DFT results

crystal & space group & case & method & result & measured \\
\hline
CrB-type TaB & - & ε$_{biax}$ = +1.6% in the (001) plane, all other strains zero & DFT (r2SCAN) & lowest zone-centre optic mode frequency (negative when imaginary) 156.5 1/cm & - \\
orthorhombic Ga$_2$Al$_2$BN$_5$ & #44 & - & DFT-PBEsol & lowest zone-centre optic mode frequency (negative when imaginary) 122.5 1/cm; orientationally averaged electronic relative permittivity ε$_r$,∞ 5.212; static refractive index n(0) averaged over directions 2.283 & - \\
cubic LiZrCu$_4$ & #216 & - & DFT (r2SCAN) & lowest zone-centre optic mode frequency (negative when imaginary) 116.8 1/cm & - \\
SrLaNO & R3m & - & DFT (r2SCAN) & lowest zone-centre optic mode frequency (negative when imaginary) 87.05 1/cm; average κ$_L$ at 300 K 5.866 W/(m K); lattice thermal conductivity κ$_⊥$ (normal to c) at 300 K 6.498 W/(m K); κ$_L$,c(300 K) 4.602 W/(m K); lattice thermal conductivity (κ$_{xx}$ + κ$_{yy}$ + κ$_{zz}$)/3 at 300 K with one isotope per element 5.873 W/(m K) & - \\
rock-salt CdO & - & ε_[001] = -0.8%, uniaxial & DFT-PBEsol & lowest zone-centre optic mode frequency (negative when imaginary) 244.4 1/cm & - \\
rhombohedral RbMgZnBO$_3$Br$_2$ & #146 & - & SevenNet-l3i5 (machine-learned potential) & lowest zone-centre optic mode frequency (negative when imaginary) 32.86 1/cm & - \\
rhombohedral InTi$_2$C & #160 & in the MgTi$_2$C lattice & hybrid DFT (HSE06) & lowest zone-centre optic mode frequency (negative when imaginary) 81.46 1/cm & - \\
tetragonal ZnTe & #87 & - & DFT (r2SCAN) & lowest zone-centre optic mode frequency (negative when imaginary) 33.61 1/cm; orientationally averaged electronic relative permittivity ε$_r$,∞ 6.557; static refractive index n(0) averaged over directions 2.561 & ZnTe (F-43m): electronic permittivity = 7.28; ZnTe (cubic, F-43m): refractive index = 2.99 (at 633 nm) \\